Q: What does HISS give for the (10-10) surface plane of ruthenium aluminum silicide (RuAl<sub>6</sub>Si<sub>2</sub>) (P-62m, No. 189) (film 11.7 angstroms in thickness)?
A: The density of states within about 0.2 eV of the Fermi level is 0.145 states/eV per atom.

Q: What does rMS-RPBEl give for the Pd-Cu-Sn compound Pd<sub>2</sub>CuSn<sub>4</sub> (R-3m, No. 166) ([0001]–[1-100] shear strain: +5.4%)?
A: The density of states within about 0.2 eV of the Fermi level is 0.363 states/eV per atom.

Task: estimate the HSEsol result for 1T-zirconium(IV) telluride (P-3m1, No. 164) (+1.6% strain applied along the [1-100] axis).
Answer: density of states within about 0.2 eV of the Fermi level 0.132 states/eV per atom

Q: What does PBEsol+SOC give for the Ni-Cu compound NiCu<sub>3</sub> (Pmmm, No. 47)?
A: The density of states within about 0.2 eV of the Fermi level is 0.525 states/eV per atom.

Q: What does HSEsol give for HfPt2Ga (P63/mmc)?
A: The density of states within about 0.2 eV of the Fermi level is 0.287 states/eV per atom.

Task: estimate the r²SCAN result for TaZrCN (R-3m, No. 166) (at the lattice parameters of TaNbCN).
Answer: density of states within about 0.2 eV of the Fermi level 0.257 states/eV per atom

Task: estimate the r²SCAN result for the (110) surface of CaCuO2 (Cmmm) (13.5 Å film).
Answer: density of states within about 0.2 eV of the Fermi level 0.553 states/eV per atom

Q: What does r²SCAN give for the Hf-Ta-V compound HfTa<sub>3</sub>V<sub>4</sub> (Cmmm, No. 65)?
A: The density of states within about 0.2 eV of the Fermi level is 1.730 states/eV per atom.

Task: estimate the PBEsol+SOC result for full-Heusler MnRu<sub>2</sub>Sb.
Answer: density of states within about 0.2 eV of the Fermi level 0.659 states/eV per atom, largest spin moment on one atom 3.459 μB and largest orbital moment on one atom, in size 0.035 μB
Measurements on it find an ordered moment of 4.4 μB (for Mn, neutron diffraction).

Task: estimate the BEEF-vdW result for the Ta-Cu-Al compound Ta<sub>5</sub>CuAl<sub>4</sub> (P4/mmm, No. 123).
Answer: density of states within about 0.2 eV of the Fermi level 0.525 states/eV per atom

Q: What does LDA give for barium lithium gold arsenide (Ba<sub>2</sub>LiAuAs<sub>2</sub>) (P-6m2, No. 187) (-2% (10-10) biaxial strain)?
A: The density of states within about 0.2 eV of the Fermi level is 0.021 states/eV per atom.

Q: What does GGA-PBEsol give for hafnium niobium vanadium carbide (HfNbV<sub>2</sub>C<sub>4</sub>) (Cmmm, No. 65)?
A: The density of states within about 0.2 eV of the Fermi level is 0.509 states/eV per atom, the shear modulus (Hill average) is 206.1 GPa, the Young's modulus (Hill average) is 500.6 GPa, the Poisson's ratio (Hill average) is 0.214, the longitudinal speed of sound in a polycrystal is 8.164 km/s and the transverse speed of sound in a polycrystal is 4.923 km/s.